Computed values

Ra3SiO5 (I4/mcm, tetragonal) by PBE0 → band gap by PBE0 5.30 eV
KTlI2 (I4_1/amd, tetragonal) by PBE0 → band gap by PBE0 4.22 eV
Rb2BiS2F (P-3m1) by PBE0 → band gap by PBE0 2.85 eV
hexagonal lanthanum chloride by PBE0 → band gap by PBE0 6.52 eV; vs lab value: optical gap = 6.53 eV (10 K, luminescence excitation spectrum)